At the HSE06 hybrid DFT level, 2H-MoTe2 in P63/mmc (+6.75% shear strain between [1-100] and [0001]) shows a theoretical band gap of 1.2 eV. When unstrained MoTe2 (P63/mmc) is measured, the band gap is 0.94 eV (room-temperature photoluminescence). At the HSE06 hybrid DFT level, Ba2CuO2Br in R-3m shows a theoretical band gap of 3.9 eV. At the HSE06 hybrid DFT level, MgCo3MnO8 in C2 shows a theoretical band gap of 2.5 eV. According to r2SCAN meta-GGA, Sc8HfN6 in R-3 has a theoretical band gap of 0.0 eV. According to r2SCAN meta-GGA, Eu₃(BO₃)₂F₃ in C2/c has a theoretical band gap of 0.2 eV. At the HSE06 hybrid DFT level, a (010)-oriented MgZn₄Se₄Te surface in Imm2 (8.2 Å thick layer) shows a theoretical band gap of 2.6 eV. According to HSE06 hybrid DFT, BaSrPtSi in R3m has a theoretical band gap of 0.0 eV. According to sX-LDA, BaSc₂Te₄O₁₂ in P1̄ (-3.6% strain applied along the [100] axis) has a theoretical band gap of 4.5 eV. At the HSE06 hybrid DFT level, RbK₂H₃ in Immm shows a theoretical band gap of 4.2 eV. At the HSE06 hybrid DFT level, Na3Ca2PdO6 in C2/m shows a theoretical band gap of 0.5 eV. According to TM, Cu2CdSiSe4 in Pmn21 (+1% uniaxial strain along [010]) has a theoretical band gap of 0.6 eV. According to HSE06 hybrid DFT, LaNiGeN in P4/nmm has a theoretical band gap of 0.0 eV. At the vdW-DF-cx level, Ta₃Mo in Cmcm (in the V₃Mo lattice) shows a theoretical band gap of 0.0 eV. At the r2SCAN+rVV10 level, PtS₂ in Pbca shows a theoretical band gap of 1.2 eV. As measured, PtS2 (P-3m1) has a band gap of 0.7 eV (powder, quoted from Hulliger). According to DD-RSH-CAM, Mg₂YAsO₆ in R3 (R3 ordered phase, 54% dissimilar pairs) has a theoretical band gap of 7.3 eV. According to HSE06 hybrid DFT, ScAuGe in P-62m has a theoretical band gap of 0.0 eV. At the HSE06 hybrid DFT level, ZnFeSnO₄ in P4₁22 shows a theoretical band gap of 1.1 eV. According to HSE06 hybrid DFT, BaSrS2 in R3m has a theoretical band gap of 3.3 eV. At the HSE06+D3 level, Rb2HgSnTe4 in I-42m shows a theoretical band gap of 1.2 eV. At the PBEsol+D3(BJ) level, K₂LiGaF₆ in Fm3̄m (at p = 5 GPa) shows a theoretical band gap of 6.7 eV. According to HSE06 hybrid DFT, Ag2Ga2TeS3 in C2 has a theoretical band gap of 1.9 eV. According to HSE06 hybrid DFT, fergusonite YNbO4 in C2/c has a theoretical band gap of 5.2 eV. Experiment gives it an optical gap of 4.3 eV (luminescence excitation spectrum). According to HSE06 hybrid DFT, a (100)-oriented YAlN₂ surface in Pna2₁ (11.9 Å thick layer) has a theoretical band gap of 2.3 eV. According to HSE12s, CuAlTe2 in I-42d has a theoretical band gap of 2.4 eV. As measured, CuAlTe2 (I-42d) has a band gap of 2.06 eV (approximate). At the HSE06 hybrid DFT level, a randomly substituted solid solution of CaₓSr₁₋ₓSiO₃ (x = 0.75) in P1̄ shows a theoretical band gap of 6.5 eV. According to r2SCAN meta-GGA, ScCoSn in P4/nmm has a theoretical band gap of 0.0 eV. At the r2SCAN meta-GGA level, Sc3Sn2 in P4/mbm shows a theoretical band gap of 0.0 eV. According to HSE06 hybrid DFT, Ni₂Pt₆Ge in C2/m has a theoretical band gap of 0.0 eV. At the LAK level, Au₂Ni₂SnSb in I4mm shows a theoretical band gap of 0.0 eV. According to r2SCAN meta-GGA, K2BiNpO6 in Fm-3m has a theoretical band gap of 0.7 eV. According to HSE06 hybrid DFT, PrOsH5 in Cmcm (remark: 4f levels left out) has a theoretical band gap of 2.5 eV. According to HSE06 hybrid DFT, GeSi₁₅ in P1 has a theoretical band gap of 1.1 eV.